Simulation summary

With r²SCAN, we obtain for GaAgRhLa2 [P21/m] a reflectance (450 nm) of 49 %, a reflectance (550 nm) of 54 %, a reflectance (633 nm) of 54 % and a reflectance (650 nm) of 55 %. Calculations on Ru2NbV3 [P4/mmm] with r²SCAN yield a calculated band gap of 0.0 eV. With r²SCAN+rVV10 shifted to the HSE06 gap, we obtain for NbCuTl2S4 [Fddd] a refractive index at long wavelengths of 2.65, an electronic permittivity of 7.02, a refractive index at 589 nm of 2.90, a birefringence at long wavelengths of 0.176, a birefringence at 589 nm of 0.231 and an onset of direct absorption at 1 per μm of 2.92 eV. With r²SCAN+rVV10, we obtain for amorphous In54Sn25Zn21 oxide (remark: a learned potential made the glass) an electronic dielectric constant of 4.45 and a static dielectric constant of 15.8. With PET-OMAD-S (machine-learned potential), we obtain for Ge5Se5S [Cm] a formation energy of -0.2 eV/atom. Calculations on ZrSi2(001) deposited on ZrS2(0001) with r²SCAN+rVV10 with HSE06 band edges (remark: this method failed a lab check: a barrier's change between two metals on one substrate) yield an electron barrier of 0.22 eV and a hole barrier of 1.46 eV. With r²SCAN, we obtain for Be2TeSe [I-42d] a refractive indices for light polarised (across c) of 2.513 and a refractive indices for light polarised (along c) of 2.517. With r²SCAN, we obtain for wakefieldite (yttrium orthovanadate) an elongation of the equilibrium shape of 1.73, a flatness of the equilibrium shape of 1, a share of the equilibrium shape on its main form of face of 65 %, a mean surface energy of the equilibrium shape of 0.78 J/m², a formation energy of a 5 nm particle of -3.210 eV per atom and a sphericity of the equilibrium shape of 0.84. With r²SCAN, we obtain for Ni8Mg [I4/mmm] (↑↓↑↓ spin stacking of (001) planes) a magnetic moment of 0.0 μB/atom. Calculations on Sn(100)/LuS(100) with r²SCAN+rVV10 yield a work of separation of 1.39 J/m², a shortest distance across of 3.01 Å and a contact potential of 1.59 eV. Calculations on colusite Cu13Ge3MoS16 with HSE yield a calculated band gap of 0.0 eV. With r²SCAN+rVV10 with HSE06 band edges, we obtain for Sn vacancy in chalcopyrite MgSnAs2 [I-42d] (remark: further charges may be stable) a unpaired electrons (charge +2) of 0.00, a unpaired electrons (charge +1) of 1 and a unpaired electrons (charge 0) of 0.00. With r²SCAN + SOC, we obtain for electrons in CaGa4O7 [C2/c] a highest power factor over relaxation time (300 K) of 2.5 ×10¹⁰ W/(m K² s), a highest power factor over relaxation time (600 K) of 7.0 ×10¹⁰ W/(m K² s) and a highest power factor over relaxation time (900 K) of 13 ×10¹⁰ W/(m K² s). With r²SCAN, we obtain for Sr3Li4As2P2 [Immm] an electron mass (along b) of 0.25 m_e, an electron mass (along a) of 0.83 m_e and an electron mass (along c) of 7.8 m_e. With r²SCAN, we obtain for poitevinite (CuSO4·H2O) an elastic constant (C45) of -4.6 GPa, an elastic constant (C46) of -2.0 GPa and an elastic constant (C56) of -9.6 GPa. With r²SCAN + SOC, we obtain for electrons in zinc oxide [P63mc] a Seebeck coefficient at 600 K (doping 1e+18 per cm³) of -373 μV/K, a Seebeck coefficient at 600 K (doping 1e+19 per cm³) of -187 μV/K and a Seebeck coefficient at 600 K (doping 1e+20 per cm³) of -65 μV/K. Calculations on GaFe3Ta2 [P63/mmc] with GGA-PBEsol yield a calculated band gap of 0.0 eV. Calculations on MoTeS/ZrNCl bilayer with r²SCAN+rVV10 yield a binding energy of 14.6 meV/Å², a spacing of 3.34 Å and an interface dipole of 0.101 eV. With GGA-PBEsol, we obtain for Ti2AlAuO6 [P4/mmm] (pressurized to 9 GPa) (remark: doubtful: the average over energy may be far from the value at the Fermi level itself, and can even change the other way) a density of states within about 0.2 eV of the Fermi level of 0.212 states/eV per atom. Calculations on HfN(100)/monolayer PtTe2 with r²SCAN+rVV10 (remark: the sheet didn't stay whole) yield a unrelaxed work of separation of 1.563 J/m², a spacing of 2.904 Å, a work function of the contact of 2.309 eV and a change of vacuum level on adding the sheet of 2.203 eV. With r²SCAN+rVV10, we obtain for kesterite ZnCu2GeTe4 a percent change of axes for 1 percent of volume (a) of 0.34 and a percent change of axes for 1 percent of volume (c) of 0.33. Calculations on NiNa2IO6 [C2/m] with r²SCAN yield a mean Bader basin volume (Na) of 7.7 Å³, a mean Bader basin volume (Ni) of 8.1 Å³, a mean Bader basin volume (I) of 8.2 Å³ and a mean Bader basin volume (O) of 12.9 Å³. Calculations on Si2CN4(100)/SrSe(100) with r²SCAN+rVV10 yield a work of separation of 0.964 J/m², a shortest distance across of 2.37 Å and an interface dipole of 1.87 eV. Calculations on ScTl3Sb2S6 [C2/m] with r²SCAN+rVV10 yield an energy above hull of 25 meV/atom, a cohesive energy of 3.73 eV/atom, a density of 6.15 g/cm³ and a formation energy with spin-orbit coupling of -0.749 eV/atom. With r²SCAN, we obtain for a neutral scandium vacancy defect (Vac_Sc) in Sc2GeO5 [C2/c] (8f (0.15, 0.35, 0.94), under scandium-rich growth conditions) a unrelaxed formation energy of 15.81 eV and a change of net moment of 1 μB. Calculations on Hf2GeAs [R-3m] with r²SCAN yield a mean interband ε2 from 800 to 2500 nm of 8.1. Calculations on magnesium nitride [P-3m1] with LDA yield a volume of 11 Å³/atom. With MACE-MPA-0 (machine-learned potential), we obtain for AlCu [P4/mmm] (remark: doubtful: it relaxed to a cell whose proportions differ from the given one's by over 8%) a volume of 13 Å³/atom. Experimentally, AlCu (C2/m) has a volume of 14.03 Å³/atom (diffraction). With GGA-PBEsol, we obtain for Zr6CO2 [P-31m] (remark: without LO-TO splitting) a highest zone-center phonon of 553 cm-1. With HSE06 + SOC, we obtain for holes in Bi2MgCaBa [Cmc21] a highest power factor over relaxation time (with a coefficient of at least 100 microvolt per K, 300 K) of 1.7 ×10¹⁰ W/(m K² s), a highest power factor over relaxation time (with a coefficient of at least 100 microvolt per K, 600 K) of 5.5 ×10¹⁰ W/(m K² s) and a highest power factor over relaxation time (with a coefficient of at least 100 microvolt per K, 900 K) of 13 ×10¹⁰ W/(m K² s). Calculations on the (01-12) face of PtCa4O6 [R-3c] (half a plane of O termination above half a plane of PtO and Ca, from the bulk band edges) with r²SCAN yield a surface electron affinity of 2.5 eV. With r²SCAN, we obtain for Sc6PdSb2 [P-62m] a plasma frequency of 2.23 eV, a rms Fermi velocity of 2.46 ×10⁵ m/s, a resistivity times mean free path of 25.6 ×10⁻¹⁶ Ω m², a lowest plasma frequency of 1.47 eV, a highest plasma frequency of 3.25 eV and a resistivity times mean free path along best axis of 12.8 ×10⁻¹⁶ Ω m².